Simulation summary

We ran GGA-PBEsol on trigonal MnCdSn$_{2}$N$_{2}$P$_{2}$ (space group P3m1, trigonal) (superlattice period 1 + 1) and found that its mass per unit volume is 5.779 g/cm3, its mean nearest-neighbor separation is 2.155 Å, its unit cell dimension a is 3.334 Å, its lattice parameter c is 14.77 Å, its average nearest-neighbor distance for manganese atoms is 1.847 Å and its average nearest-neighbor distance for cadmium atoms is 2.235 Å.
We ran GGA-PBEsol on In2AlP2Sb (space group Imm2) (+1% uniaxial strain along [001]) and found that its volume per atom is 26.5 Å^3/atom.
When an atomically thin sheet of monoclinic HfZr$_{2}$SnS$_{8}$ (hafnium zirconium tin sulfide) (space group Cm, monoclinic) (2 ML) is calculated with PET-OMat-S+D3(BJ) (machine-learned potential), the energy of cleavage is 0.40 J/m2.
We ran GGA-PBEsol on T2-MgAl$_{2}$C$_{2}$ (space group P$\bar{3}$m1, trigonal) and found that its ΔH$_{f}$ is -0.09 eV atom⁻¹.
We ran GGA-PBEsol on GaAl2NAs2 (space group I-4m2) and found that its ΔH$_{f}$ is -0.46 eV atom⁻¹.
When cubic Sc$_{3}$SnB (scandium tin boride) (space group Pm$\bar{3}$m, cubic) is calculated with r2SCAN+rVV10, the magnetic moment per atom is 0.00 μB/atom.
We ran r²SCAN on ScNiAl2 (space group Cmcm) and found that its modulus of rigidity is 72.9 GPa and its Young's modulus (Y) is 180 GPa.
We ran LDA on tetragonal ScGaAlN$_{3}$ (scandium gallium aluminum nitride) (space group I4mm, tetragonal) and found that its hole effective mass m$_{h}$* harmonically averaged over directions is 0.314 m_e.
We ran optB86b-vdW on hexagonal YBiPoSe$_{2}$ (space group P6$_{3}$mc, hexagonal) and found that its mass per unit volume is 7.21 g/cm3.
We ran r²SCAN on NaSrP (space group Pnma) and found that its electron Fröhlich coupling constant α is 1.37, its electron Fröhlich polaron binding energy E$_{pol}$ is 44.6 meV, its hole Fröhlich coupling constant α is 1.62, its large hole polaron binding energy is 53.0 meV, its mode-averaged longitudinal polar-optical phonon energy is 32 meV and its high-frequency relative permittivity used in polaron modelling is 6.71.
We ran r2SCAN+rVV10 on trigonal Ga$_{2}$ZrBr$_{6}$ (gallium zirconium bromide) (space group P$\bar{3}$, trigonal) and found that its ΔH$_{f}$ is -1.12 eV atom⁻¹.
We ran r2SCAN+rVV10 on rhombohedral Li$_{7}$F (lithium fluoride) (space group R$\bar{3}$m, rhombohedral) (wavelength: 633, thickness: 10) and found that its lowest plasma energy ħω_p over all polarisations is 0.23 eV, its power reflection coefficient at 633 nm is 97 %, its LSPR quality factor −ε′/ε″ (λ = 633 nm) is 18.08, its lightness index L* is 97, its color coordinate a* is -3 and its b* component in CIE L*a*b* color space is 13.
We ran GGA-PBEsol on YBi2O4F (space group P4/mmm) and found that its softest optical mode frequency at q = 0 (negative if unstable) is -96.28 cm-1.
We ran HSE06@PBE on CdSiO3 (space group C2/m) (-4.5% biaxial strain in the (100) plane) and found that its theoretical E$_{gap}$ is 3.80 eV. Measurements on unstrained CdSiO3 (P21/c) find a band gap of 5.1 eV (powder, 10 K, synchrotron UV-VUV luminescence excitation edge).
We ran revPBE+D3 on rutile SnO$_{2}$ (at 8 GPa) and found that its volume per atom is 12.3 Å^3/atom. When SnO2 (P42/mnm) at ambient pressure is measured, the volume is 11.92 Å³/atom (diffraction).
We ran r²SCAN on rhombohedral Pb$_{2}$Tm$_{2}$Te$_{3}$S$_{2}$ (space group R$\bar{3}$m, rhombohedral) and found that its mass per unit volume is 7.49 g/cm3 and its energy above the convex hull of competing phases is 40 meV/atom.
When CuCdBr3 (space group Cc) is calculated with r2SCAN+rVV10, the magnetic moment per atom is 0.00 μB/atom.
We ran r²SCAN on trigonal GeAsTe$_{2}$I (space group P3m1, trigonal) and found that its electronic contribution to the dielectric constant is 25.71.
When α-Zr (space group P6$_{3}$/mmc, hexagonal) is calculated with r²SCAN, the basal-plane ρλ is 16.55 10⁻¹⁶ Ω m² and the ρλ figure of merit for c-axis transport is 11.65 10⁻¹⁶ Ω m².
We ran GGA-PBEsol on MgAl$_{2}$O$_{4}$ spinel (space group Fd$\bar{3}$m, cubic) (-3% equibiaxial strain in (001)) and found that its strain-induced change in total energy is 14.55 meV/atom and its mean in-plane normal stress in the tension-positive convention is -8.234 GPa.
When orthorhombic BaHg$_{2}$BeS$_{4}$ (barium mercury beryllium sulfide) (space group I222, orthorhombic) is calculated with r2SCAN+rVV10, the volume per atom is 23.3 Å^3/atom.
We ran r2SCAN+rVV10 on rhombohedral Ti$_{2}$CSb$_{2}$ (space group R$\bar{3}$m, rhombohedral) and found that its magnetic moment per atom is 0.00 μB/atom.
We ran r²SCAN on orthorhombic Hf$_{3}$W$_{2}$ReGe$_{3}$ (hafnium tungsten rhenium germanide) (space group Amm2, orthorhombic) and found that its mass per unit volume is 14.35 g/cm3, its energy above the convex hull of competing phases is 105 meV/atom, its cohesive energy is 6.44 eV atom⁻¹ and its N(E$_{F}$) is 0.83 per eV per atom.
When 1T-LiTiS$_{2}$ (space group P$\bar{3}$m1, trigonal) is calculated with GGA-PBEsol, the average DOS within approximately ±0.2 eV of the Fermi level is 0.484 states/eV per atom, the average electron speed at the Fermi level is 3.925 10⁵ m/s, the direction-averaged Drude plasma frequency is 3.890 eV, the ab-plane unscreened plasma frequency is 4.555 eV, the bare c-axis plasma frequency ω$_{p}$,c is 1.979 eV and the orientation-averaged ρλ product is 14.16 10⁻¹⁶ Ω m².
We ran PBE linear response, mean field on tetragonal Mn-Ni-Pd compound Mn$_{2}$Ni$_{5}$Pd (space group I4/mmm, tetragonal) (transition: Curie) and found that its Curie temperature T$_{C}$ in the mean-field approximation (linear-response method) is 880 K.
When AgBi6S9 (space group C2/m) is calculated with r2SCAN+rVV10, the transport spin polarisation P$_{t}$ (negative for minority spin) is 0.0 %, the rms group velocity of electrons at the Fermi energy is 4.70 10⁵ m/s, the lowest plasma frequency ω$_{p}$ along any direction is 0.59 eV, the ρ$_{0λ}$ is 47.1 10⁻¹⁶ Ω m², the resistivity–mean free path product along the most favorable axis is 28.2 10⁻¹⁶ Ω m² and the highest ρλ among the transport axes is 405.0 10⁻¹⁶ Ω m².
When L12 Ni$_{3}$Ge (at 12 GPa) is calculated with GGA-PBEsol, the average electron speed at the Fermi level is 1.702 10⁵ m/s, the direction-averaged Drude plasma frequency is 1.867 eV and the orientation-averaged ρλ product is 24.29 10⁻¹⁶ Ω m².
When cubic ZrHf$_{3}$N$_{4}$ (zirconium hafnium nitride) (space group Pm$\bar{3}$m, cubic) is calculated with r²SCAN, the ΔH$_{f}$ is -1.89 eV atom⁻¹.
When rock salt CaS (space group Fm$\bar{3}$m, cubic) is calculated with MACE-MPA-0+D3(BJ) (machine-learned potential), the Hill-averaged shear modulus G$_{H}$ is 41.12 GPa, the VRH Young's modulus is 100.5 GPa, the stiffness matrix element C11 is 139.4 GPa, the stiffness matrix element C12 is 20.53 GPa, the stiffness matrix element C44 is 32.01 GPa and the polycrystalline Poisson's ratio ν (Hill average) is 0.222.
We ran HSE on tetragonal KNiPS$_{4}$ (space group I4/mcm, tetragonal) and found that its theoretical E$_{gap}$ is 2.84 eV.
We ran r²SCAN on rhombohedral Na$_{3}$(SeO$_{3}$)F (space group R3m, rhombohedral) and found that its electronic contribution to the dielectric constant is 2.56, its wavenumber of the lowest optical phonon at the Γ point is 125 cm-1, its frequency of the highest optical mode at the Γ point (LO–TO splitting included) is 791 cm-1 and its mean polar phonon frequency is 226 cm-1.
We ran GGA-PBE on rhombohedral HfVMoC$_{2}$ (hafnium vanadium molybdenum carbide) (space group R3m, rhombohedral) (constrained to the TiVMoC$_{2}$ lattice) and found that its theoretical E$_{gap}$ is 0.00 eV.